Simulation summary

Nb$_2$S$_9$ (space group P-1) by r2SCAN+rVV10 => mean electron mass 2.00 electron masses
MgCd3Se4 (space group P-43m), interstitial H by DD-RSH-CAM => transition level above valence band (+1/-1) 2.20 eV, transition level below conduction band (+1/-1) 0.43 eV
ZnDy$_2$S$_4$ (space group Pnma), zirconium incorporated on the dysprosium sublattice (Zr$_{\mathrm{Dy}}$), 4a position (0, 0, 0), optimal growth conditions for forming this defect by r2SCAN with HSE06 band edges => formation energy with Fermi level in mid gap -0.11 eV
ordered MgSe$_{0.2}$S$_{0.8}$ (space group I4/mmm), magnesium self-interstitial (Mg$_{\mathrm{i}}$) by r2SCAN with HSE06 band edges (remark: further charges may be stable) => unpaired electrons (charge +2) 0.00, unpaired electrons (charge +1) 1
RhMgCa$_3$ (space group C2/m) by r²SCAN => field gradient Vzz (Mg) -1.65 ×10²¹ V/m², field gradient's asymmetry (Mg) 0.31, quadrupole coupling size (Mg) 7.95 MHz, highest NQR line (Mg) 2.34 MHz, field gradient Vzz (Rh) -4.19 ×10²¹ V/m², field gradient's asymmetry (Rh) 0.92
C$_{15}$H$_{12}$ClN$_3$O$_5$ (space group P2$_1$) by r2SCAN+rVV10 => nearest neighbours (H–N) 1.01 Å, nearest neighbours (C–H) 1.08 Å, nearest neighbours (C–O) 1.22 Å, nearest neighbours (O–N) 1.23 Å, nearest neighbours (C–N) 1.34 Å, nearest neighbours (C–C) 1.37 Å
ordered CuIn$_{0.5}$Ga$_{0.5}$TeSe (space group C2), temp. 300 K by r2SCAN+rVV10 => lattice thermal conductivity (a) 5.3 W/(m K), lattice thermal conductivity (b) 5.5 W/(m K), lattice thermal conductivity (c) 5.8 W/(m K)
AuAg$_3$Te$_2$ (space group R32) by LDA (VWN) => calculated band gap 0.81 eV [experiment: AuAg3Te2 (cubic petzite, I4132): band gap 0.58 eV (powder, 300 K, UV-Vis-NIR diffuse reflectance)]
PtSnGe (space group F-43m) by r²SCAN => mean Bader charge (Pt) -1.15 e, mean Bader charge (Sn) 0.84 e, mean Bader charge (Ge) 0.31 e
AuYCaS$_3$ (space group Cmcm) by r²SCAN => field gradient Vzz (Ca) 1.35 ×10²¹ V/m², field gradient's asymmetry (Ca) 0.92, quadrupole coupling size (Ca) 1.33 MHz, highest NQR line (Ca) 0.260 MHz, field gradient Vzz (Y) 4.18 ×10²¹ V/m², field gradient's asymmetry (Y) 0.03
BiCdBaH (space group P3m1) by GGA-PBEsol => volume 25.9 Å³ per atom
GaAg$_4$ (space group Fdd2) by r²SCAN => colour CIELAB (L*) 90, colour CIELAB (a*) -1, colour CIELAB (b*) 4, colour CIELAB (C*) 5